First-principles data

tetragonal Ga3Co4Ge (space group P4/mmm)
functional: r2SCAN+SOC
spin magnetization μ₀M: 0.20 T

spinel cadmium selenochromite (space group Fd-3m)
functional: r2SCAN+SOC
spin magnetization μ₀M: 0.44 T
lab value: saturation magnetisation = 0.448 T (spinel, 4.2 K)

tetragonal Co2MgLaGe2 (space group P4mm)
functional: r2SCAN+SOC
spin magnetization μ₀M: 0.20 T

VRu3Si2 (space group P4/mmm)
functional: r2SCAN+SOC
spin magnetization μ₀M: 0.18 T

monoclinic ZnPd3Ni (space group C2/m)
functional: r2SCAN+SOC
spin magnetization μ₀M: 0.20 T

Co3Sn2 (space group R-3m)
functional: r2SCAN+SOC
spin magnetization μ₀M: 0.68 T

tetragonal Cu2Pd9Rh (space group P4/mmm)
functional: r2SCAN+SOC
spin magnetization μ₀M: 0.29 T

tetragonal NiFe2Nb (space group P4/mmm)
functional: r2SCAN+SOC
spin magnetization μ₀M: 0.66 T

rhombohedral NiCo8Hf3 (space group R3m)
functional: r2SCAN+SOC
spin magnetization μ₀M: 0.79 T

triclinic MnAgHF6 (space group P1)
functional: r2SCAN+SOC
spin magnetization μ₀M: 0.31 T

orthorhombic Pt6Co5Cr (space group Immm)
functional: r2SCAN+SOC
spin magnetization μ₀M: 0.63 T

tetragonal Ga3Ni12V (space group P4/mmm)
functional: r2SCAN+SOC
spin magnetization μ₀M: 0.13 T

Ca2Co5C4 (space group Fmmm)
functional: r2SCAN+SOC
spin magnetization μ₀M: 0.08 T

TiMn3Ga2C2 (space group P3m1)
functional: r2SCAN+SOC
spin magnetization μ₀M: 0.38 T

tetragonal GaPt9Cr2 (space group P4/mmm)
functional: r2SCAN+SOC
spin magnetization μ₀M: 0.39 T

InCrTaO6 (space group P42nm)
functional: r2SCAN+SOC
spin magnetization μ₀M: 0.23 T

MnNi3 (space group P63/mmc)
functional: r2SCAN+SOC
spin magnetization μ₀M: 1.50 T
lab value: MnNi3 (Pm-3m): saturation magnetisation = 1.13 T (aged for maximum atomic ordering, approximate value)

cubic V2CrO7 (space group Pa-3)
functional: r2SCAN+SOC
spin magnetization μ₀M: 0.16 T

tetragonal AlVMn2 (space group P4/mmm)
functional: r2SCAN+SOC
spin magnetization μ₀M: 0.84 T
lab value: AlVMn2 (full Heusler, Fm-3m): saturation moment per atom = 0.485 μB (5 K, magnetisation)

tetragonal PtCo4 (space group I4/m)
functional: r2SCAN+SOC
spin magnetization μ₀M: 1.58 T

ScMnCoGe2 (space group I-4m2)
functional: r2SCAN+SOC
spin magnetization μ₀M: 0.60 T

tetragonal Fe6CrGe (space group P4/mmm)
functional: r2SCAN+SOC
spin magnetization μ₀M: 1.48 T

Co2MoSi (space group P4/mmm)
functional: r2SCAN+SOC
spin magnetization μ₀M: 0.28 T

orthorhombic CoFe14Cr (space group Cmmm)
functional: r2SCAN+SOC
spin magnetization μ₀M: 2.19 T

triclinic copper dinitrate (space group P-1)
functional: r2SCAN+SOC
spin magnetization μ₀M: 0.12 T

trigonal InScMnF6 (space group P312)
functional: r2SCAN+SOC
spin magnetization μ₀M: 0.37 T

monoclinic CrMgF5 (space group P21/c)
functional: r2SCAN+SOC
spin magnetization μ₀M: 0.42 T

Co21In2B6 (space group Fm-3m)
functional: r2SCAN+SOC
spin magnetization μ₀M: 1.14 T

CrNiPt2 (space group P4/mmm)
functional: r2SCAN+SOC
spin magnetization μ₀M: 0.84 T

tetragonal Pt9Mn2Hf (space group P4/mmm)
functional: r2SCAN+SOC
spin magnetization μ₀M: 0.60 T

orthorhombic CsVO5P (space group P212121)
functional: r2SCAN+SOC
spin magnetization μ₀M: 0.08 T

orthorhombic CrCeCsO4 (space group Imma)
functional: r2SCAN+SOC
spin magnetization μ₀M: 0.31 T